HfGeSi in Cmcm by r²SCAN+rVV10 → mean atomic volume 16.9 Å3/atom
BCa3N3 in P4/mmm, tetragonal, at a temperature of 600 K by r²SCAN → lattice thermal conductivity (k_L) 4.7 W/mK, monoisotopic lattice thermal conductivity 4.8 W/mK, lattice thermal conductivity of a polycrystal with 100 nm grains 4.0 W/mK, phonon thermal diffusivity D_ph 1.8 mm²/s, isochoric heat capacity Cv 2.57 MJ/(m³ K), heat-capacity-weighted mean anharmonic linewidth relative to frequency (%) 4.2
LiNa3O5Te in P-1, triclinic by r²SCAN → elastic tensor component C44 50.6 GPa, elastic tensor component C55 37.0 GPa, elastic tensor component C66 50.2 GPa, elastic tensor component C14 2.9 GPa, elastic tensor component C15 -11.3 GPa, elastic tensor component C16 -8.6 GPa
MgZn3Se4 in I-42m, interstitial Se by r²SCAN with HSE06 band edges → zero-phonon line (ZPL) for electron capture at q = +1 2.29 eV, lattice relaxation energy for electron capture by the +1 charge state 0.31 eV, ⟨ħω⟩ (e⁻ capture, initial q = +1) 26 meV, lower-bound Huang-Rhys factor for capture of an electron by the defect with charge +1 11.8, classical barrier for electron capture by multiphonon emission at a center of charge +1 3.20 eV, emission peak energy for radiative electron capture in charge state +1 1.98 eV
wurtzite zinc monoxide, [0001]–[11-20] shear strain: +4.5% by r²SCAN → average nearest-neighbor distance 1.974 angstrom, shortest Zn–neighbor distance in the first coordination shell 1.974 angstrom, d_max from Zn to its first coordination shell 1.981 angstrom
dicobalt boride (110) [I4/mcm]/germanium telluride (111) [Fm-3m] by r²SCAN+rVV10 → smallest cross-interface atomic separation 2.26 angstrom, interface dipole Δ 0.31 eV
Ba2CuAs2 in C2/m by r²SCAN+rVV10 → principal EFG component V_zz at the Cu site 8.76 ×10²¹ V/m², Cu quadrupolar asymmetry parameter η_Q 0.26, size of the Cu NMR quadrupolar coupling C_Q 46.6 MHz, maximum copper nuclear quadrupole resonance (NQR) frequency 23.6 MHz
F2FeO2Sr2 in I4/mmm, tetragonal, -2.4% [110] uniaxial strain by GGA-PBEsol → density of states N(E) averaged over approximately E_F ± 0.2 eV 0.331 states/eV per atom, spin polarization near E_F -65.76 %, maximum local spin moment 2.475 μB, E(ε) − E(0) 3.616 meV atom⁻¹
C15H16ClNO2S in P-1 by HSE06 → calculated VBM–CBM gap 4.45 eV
InPd3Sn2 in C2/m, monoclinic, gallium replacing indium (Ga_In), 1 out of 6 by GGA-PBEsol → density of states N(E) averaged over approximately E_F ± 0.4 eV 0.434 states/eV per atom
O6ScY3 in Cmc21, orthorhombic, vacant yttrium site (Va_Y), site 8b, x/a = 0.2, y/b = 0.39, z/c = 0.05 by HSE06 → transition level ε(-/3-) measured from the VBM 1.97 eV, transition level ε(-/3-) measured down from the CBM 3.42 eV
Cu2MgSn in P4/mmm, tetragonal by GGA-PBEsol → incompressibility 90 GPa
InAuSn in I4/mmm by r²SCAN → mean atomic volume 23.3 Å3/atom
KLiPu2Cl8 in P2/m by r²SCAN+U → magnetic moment per atom 0.00 Bohr magnetons per atom
two-layer ThNBr slab by r²SCAN+rVV10 → work of adhesion 0.396 J/m², shear stiffness K_s 50.8 GPa/nm, vertical gap between the layers' outermost atomic centres 2.145 angstrom
BaAu4Bi4 in I4/m, on the lattice of CaAu4Bi4 by HSEsol → density of states N(E) averaged over approximately E_F ± 0.2 eV 0.269 states/eV per atom
Ag2F8LuNa in I422, tetragonal by r²SCAN shifted to the HSE06 gap → static refractive index n(0) 1.67, ε_∞ 2.80, real refractive index (589 nm) 1.73, optical anisotropy Δn in the long-wavelength limit 0.130, birefringence (λ = 589 nm) 0.178, V-number 11
NaAgFeBr5 in C2/c by r²SCAN+U+rVV10 shifted to the HSE06 gap → calculated blueshift of the absorption onset from the bandgap 0.01 eV, E_onset (direct absorption, α = 10/μm) 1.66 eV, α at 589 nm (direct transitions only) 9.5 per μm, ideal solar cell efficiency η (thickness L = 0.5 μm, direct absorption) 30.0 %
Ir2Te in P63/mmc, hexagonal by MS2 → density of states N(E) averaged over approximately E_F ± 0.2 eV 0.934 states/eV per atom
Ni4PbTa in P4/nmm, tetragonal by r²SCAN → formation energy per atom -0.19 eV atom⁻¹
Pt0.25Ge0.75O2 in P42/mnm, tetragonal, random alloy by r²SCAN → alloy mixing energy E_mix 2.8 meV atom⁻¹, alloy interaction parameter 0.045 eV per shared site, net spin magnetic moment per atom 0.00 Bohr magnetons per atom, calculated density 7.70 g/cm^3, V/V_Vegard − 1 0.3 %
RuScZr4 in C2/m, monoclinic by r²SCAN → real dielectric function ε_1(633 nm) 0.54, imaginary relative permittivity (2nk) at 633 nm 27
LaBi2O4Br in P4/mmm, (001) surface by r²SCAN → valence band maximum below the vacuum level 6.98 eV
lanthanum oxide bromide in P4/nmm, tetragonal by r²SCAN → calculated direct band gap 4.29 eV; vs lab value: band gap = 5.35 eV (powder, diffuse reflectance)
inverse perovskite Ca3NSn by r²SCAN → Ca-3d N(E_F) per eV per Ca atom 0.35, Sn-5s N(E_F) per eV per Sn atom 0.007, Sn-5p N(E_F) per eV per Sn atom 1.62, N-2p N(E_F) per eV per N atom 0.28
Bi2Pd8Se in C2/m, monoclinic by r²SCAN → unscreened plasma energy of the conduction electrons 3.81 eV, lowest unscreened intraband plasma energy over electric-field directions 2.83 eV, LSPR quality factor −ε′/ε″ (λ = 633 nm) 0.10, solar absorptance of an opaque sample 40 %, visible light transmission (VLT) through a 10 nm film 23 %, hyperbolic window width 0.00 eV
F6Li2NaRu in R3, rhombohedral by HSE06 → calculated VBM–CBM gap 2.81 eV
As2Mg2Sr in P-3m1, trigonal, manganese replacing magnesium (Mn_Mg), under the most favorable growth conditions for the defect by r²SCAN+rVV10 with HSE06 band edges (remark: further charges may be stable) → defect formation energy at the valence band maximum (q = -1) 2.09 eV, defect formation energy at the valence band maximum (q = -2) 4.39 eV
InLa2Si3Zn4 in P-4m2, tetragonal by r²SCAN → plasma energy ħω_p 3.93 eV, square root of the mean-square Fermi velocity 6.70 ×10⁵ m/s, ρ·λ 23.1 ×10⁻¹⁶ Ω m², ħω_p,min 2.64 eV, largest principal value of ω_p 4.44 eV, resistivity × MFP along the best axis 19.4 ×10⁻¹⁶ Ω m²
CdHgSe3Zn in Pmm2, orthorhombic by r²SCAN → lowest q = 0 optical phonon frequency ν_opt (minus sign if imaginary) 21.73 cm⁻¹, isotropic average of the lattice thermal conductivity tensor at 300 K 1.344 W/mK, mean κ_lat of the monoisotopic crystal at T = 300 K 1.352 W/mK
cubic scandium sesquioxide in Ia-3, cubic, nitrogen replacing oxygen (N_O) by r²SCAN → transition level ε(4+/2+) measured from the VBM 0.50 eV, transition level ε(2+/0) measured from the VBM 1.02 eV, transition level ε(0/-) measured from the VBM 1.45 eV
In2S2Se in R-3m, rhombohedral, sheet, 2 ML by HSE06+D3 (remark: doubtful: the cells may differ in a second way, such as a distortion that only some of them made, so their differences needn't come from the stated change) → effective mass of electrons 0.29 mₑ